First-principles data

At the r²SCAN+rVV10 level, the (10-10) facet of CePH (space group P63/mmc) shows a specific surface energy of 1.2 J/m².
At the DFT (r2SCAN) level, TiP-type ZrAs shows a calculated density of 6.73 g/cc, an E_hull (compound itself excluded from the hull) of -221 meV per atom, an atomisation energy per atom of 5.61 eV/atom and an electronic DOS g(E_F) of 0.34 per eV per atom.
According to DFT (r2SCAN), AuBi4Te5S3 (space group R3m) has a calculated density of 7.33 g/cc, an E_hull (compound itself excluded from the hull) of 67 meV per atom, an atomisation energy per atom of 2.75 eV/atom and an electronic DOS g(E_F) of 0.23 per eV per atom.
According to r²SCAN+U, SnNi3Li4O8 (space group C2/m) has a computed minimum direct band gap of 0.64 eV.
At the DFT (r2SCAN) level, Cs5(O2)2(OH)3·H2O (space group P1) shows a calculated density of 3.81 g/cc, an E_hull (compound itself excluded from the hull) of 27 meV per atom and an atomisation energy per atom of 3.29 eV/atom.
According to DFT (r2SCAN), BaSbS3 (space group P21/c) has a mean atomic volume of 31 Å³ per atom.
At the DFT (r2SCAN) level, RuZn3 (space group P63/mmc) shows a computed E_g of 0.0 eV.
At the r²SCAN, of the electrons alone level, SnCdTl2Se4 (space group I-42m) shows an optical anisotropy Δn of 0.121 and an index of refraction (n) of 2.913.
At the r²SCAN+rVV10 level, BiTlTe2 (space group R-3m) shows a lowest optical phonon frequency of 46 cm^-1, a highest optical phonon frequency for q → 0 including the nonanalytic term of 130 cm^-1 and a frequency of Tl vibrating in phase with its periodic images of 45 cm^-1.
According to r²SCAN+D4, CON2S2 (space group C2/c) has a formation enthalpy of 0.0 eV/atom.
According to r²SCAN+rVV10, Mg3SbCl3 (space group Pm-3m) has a calculated density of 3.05 g/cc, an E_hull (compound itself excluded from the hull) of 134 meV per atom and an atomisation energy per atom of 3.22 eV/atom.
In experiments on unstrained MgO (Fm-3m), the volume is 9.34 Å³/atom (diffraction). According to r²SCAN+rVV10, MgO (space group Fm-3m) (-1% biaxial strain in the (110) plane) has a mean atomic volume of 9 Å³ per atom.
According to r²SCAN+D4, ordered Zr0.5Ti0.5NI (space group Pmm2) has a calculated density of 5.10 g/cc.
In experiments on Al (Fm-3m), the bulk modulus is 70 GPa (approximate). According to DFT (PBEsol), alpha-Al has a bulk modulus B of 83 GPa.
Experimentally, VF2 (tetragonal, P42/mnm) has a density of 3960 kg/m³. At the r²SCAN+rVV10 level, VF2 (space group P-3m1) shows a calculated density of 4.09 g/cc, an E_hull (compound itself excluded from the hull) of 101 meV per atom and an atomisation energy per atom of 5.19 eV/atom.
When unstrained OsSi (P213) is measured, the band gap is 0.34 eV (direct). At the GW (G0W0 from PBE) level, FeSi-type OsSi ((111) biaxial strain, ε = +2%) shows a computed minimum direct band gap of 0.867 eV.